According to r²SCAN, Li2AuGa (F-43m) has an interband contribution to ε2 at 0.5 eV of 13, an interband contribution to ε2 at 0.75 eV of 26, an interband contribution to ε2 at 1 eV of 34, an interband contribution to ε2 at 1.25 eV of 14, an interband contribution to ε2 at 1.5 eV of 7.0 and an interband contribution to ε2 at 2 eV of 2.8. According to r²SCAN + SOC, arsenopyrite-type FeAsSe (remark: The undoped crystal's own electrons and holes change the coefficient by 10 μV/K or more up to 10¹⁹ per cm³ at 600 K and up to 10²⁰ at 900 K, and the second set's often at heavier doping and lower temperature too. Those values, of which some even have their sign reversed, hang on the gap, and on giving electrons and holes the same relaxation time. r2SCAN usually makes a gap too narrow) has a Seebeck coefficient α (undoped, direction of maximum σ, T = 300 K) of 172 uV/K, a Seebeck coefficient α (undoped, direction of maximum σ, T = 600 K) of -52 uV/K, a Seebeck coefficient α (undoped, direction of maximum σ, T = 900 K) of -135 uV/K, an undoped Seebeck coefficient along the second-best conducting direction at room temperature of 174 uV/K, an undoped Seebeck coefficient along the second-best conducting direction at 600 K of 92 uV/K and an undoped Seebeck coefficient along the second-best conducting direction at 900 K of 31 uV/K. According to r²SCAN+rVV10, NaZnSbS3 (P21/m) has a modulus of the zinc nuclear quadrupole coupling e²Qq/h of 6.97 MHz, a max. NQR freq. (Zn) of 2.08 MHz, a Vzz(Sb) of -24.2 ×10²¹ V/m², a (Vxx − Vyy)/Vzz at the Sb site of 0.10, a modulus of the antimony nuclear quadrupole coupling e²Qq/h of 317 MHz and a max. NQR freq. (Sb) of 95.0 MHz. At the r²SCAN+rVV10 level, Y2LiNaCl8 (Cmmm) shows a hole effective mass along a of 1.9 m₀, a b-axis hole effective mass of 2.5 m₀ and a hole effective mass along the c axis of 2.6 m₀. At the r²SCAN+rVV10 level, CdCsSbS3 (P2_1/m) shows a Vzz(Sb) of -22.1 ×10²¹ V/m², a (Vxx − Vyy)/Vzz at the Sb site of 0.05, a modulus of the antimony nuclear quadrupole coupling e²Qq/h of 291 MHz and a max. NQR freq. (Sb) of 87.2 MHz. According to r²SCAN + SOC, mobile holes (h⁺) in Yb4As2O (I4/mmm) (remark: The undoped crystal's own electrons and holes change the coefficient by 10 μV/K or more up to 10²¹ per cm³ at 300 K, up to 10²¹ at 600 K and up to 10²¹ at 900 K, and the second set's often at heavier doping and lower temperature too. Those values, of which some even have their sign reversed, hang on the overlap, and on giving electrons and holes the same relaxation time. r2SCAN can close a real gap; The holes are so heavy that they may hop rather than move in bands, which the calculation assumes) has a thermoelectric power (TEP) at 600 K with doping of 1e+18 per cubic centimetre of -115 uV/K, a thermoelectric power (TEP) at 600 K with doping of 1e+19 per cubic centimetre of -115 uV/K, a thermoelectric power (TEP) at 600 K with doping of 1e+20 per cubic centimetre of -116 uV/K and a thermoelectric power (TEP) at 600 K with doping of 1e+21 per cubic centimetre of -127 uV/K. According to r²SCAN shifted to the HSE06 gap, K2Mg(SO4)2·2H2O (P-1) has a real part of the refractive index at 589 nm with the electric field 6° off the a axis of 1.53, a refractive index at 589 nm for light polarized nearly perpendicular to the ab plane of 1.55 and an index of refraction at 28° to the b-axis for a wavelength of 589 nm of 1.57. According to r²SCAN+rVV10, GeVTe3 (R-3) has an E_form of -0.31 eV atom⁻¹. At the RPBE level, the Al2RhNi (110) surface (Fm-3m) shows a hydrogen adsorption energy calculated with the RPBE functional of -0.20 eV. At the GGA-PBEsol level, CoLaGe (P4/nmm) ((001) plane strained biaxially by -0.75%) shows an atomic volume of 19.7 Å^3/atom. Measurements on unstrained CoLaGe (P4/nmm) find a volume of 20.60 Å³/atom (diffraction). At the r²SCAN level, Pd8Si (I4/mmm) shows an absorption cross section per unit volume of a small sphere in water from 400 to 700 nm of 18 μm²/μm³ and an absorption cross section per unit volume of a small sphere in water from 700 to 1350 nm of 3.6 μm²/μm³. At the GGA-PBEsol level, AlCuSSe (Cc) shows an atomic volume of 19.6 Å^3/atom.